La₆PdAu [I4/mmm]; r2SCAN; formation energy: -0.38 eV per atom
Zr₃Cu₄Ge₆ [I4/mmm]; r2SCAN; formation energy: -0.45 eV per atom
SrAg₂Te₂ [P3̄m1]; r2SCAN+rVV10; formation energy: -0.84 eV per atom
Bi₁₅Po₂O₁₆Cl₁₅ [P4mm]; HSE06+D3; formation energy: -1.25 eV per atom
Hf₂CoRh [P4/mmm]; r2SCAN; formation energy: -0.65 eV per atom
marcasite-type FeSe2 [Pnnm]; r2SCAN; formation energy: -0.30 eV per atom; vs observed: formation enthalpy -109 kJ/mol (at 298 K)
Ac4Cu3MnO12 [Im-3m]; r2SCAN+U; formation energy: -2.54 eV per atom
Ba₂SnS₃F₂ [Pnma]; r2SCAN; formation energy: -2.46 eV per atom
Zr2Te5 [P63/mmc]; r2SCAN+rVV10; formation energy: -0.72 eV per atom
ordered Zn₀.₅Hg₀.₅S₀.₂₅Se₀.₅Te₀.₂₅ [Amm2]; MACE-MPA-0 (machine-learned potential); formation energy: -0.39 eV per atom
PbVO₂(SeO₃)F [Pbca]; HSE06; formation energy: -1.72 eV per atom
Ta₁₁Nb [Cmmm]; HSE06 (remark: doubtful: it includes the strain energy of another functional's geometry); formation energy: -0.01 eV per atom
Mn₂Al₃Si₃O₁₁(OH)₃ [P2₁/m]; HSE06; formation energy: -2.52 eV per atom
PdGeBi [C2/m]; r2SCAN+rVV10; formation energy: -0.17 eV per atom
trifluorosulfonium tetrafluoroborate [P6₃mc]; r2SCAN+rVV10; formation energy: -2.37 eV per atom; vs observed: (SF3)(BF4) (phase not stated): formation enthalpy -2025 kJ/mol (298 K)
Ba₂NiReO₆ [Fm3̄m]; r2SCAN+U; formation energy: -2.40 eV per atom
RhSn₄S₈ [R3̄m]; r2SCAN; formation energy: -0.47 eV per atom
Ti₃MoCu₄ [R3̄m]; PBEsol; formation energy: 0.04 eV per atom
wurtzite-kesterite silver zinc tin sulfide; PET-OMat-S (machine-learned potential); formation energy: -0.40 eV per atom
Ba₃MgSb₂O₉ [P6₃/mmc]; HSE06, corrected for spin-orbit coupling; formation energy: -2.33 eV per atom
Sr₁₆Si₇O₂₉(NO₃) [P1]; r2SCAN0; formation energy: -3.13 eV per atom
WCrIr₂ [Pmm2]; r2SCAN; formation energy: -0.29 eV per atom
TaNbW₂C₃ [R3m]; PBEsol; formation energy: -0.26 eV per atom
Fr₂BePo₂ [Ibam]; r2SCAN+rVV10; formation energy: -0.74 eV per atom
CaB₂C₆ [Fmm2]; r2SCAN+rVV10; formation energy: -0.20 eV per atom
TiNbZn₆ [P4/mmm]; HSE06; formation energy: -0.16 eV per atom
cesium hexafluoroiodate(V) [R3̄m]; mBEEF; formation energy: -2.11 eV per atom
Rb₃SrCu₂Cl₉ [P3̄m1]; r2SCAN+rVV10; formation energy: -1.80 eV per atom
Ba4Mn3AmO12 [R-3m]; r2SCAN+U; formation energy: -2.71 eV per atom
Na₂In₂As₃ [C2/m]; r2SCAN+rVV10; formation energy: -0.42 eV per atom
Np2I8Br [P1]; r2SCAN+rVV10; formation energy: -0.97 eV per atom
KMnSbI₆ [P312]; r2SCAN+U+rVV10; formation energy: -0.79 eV per atom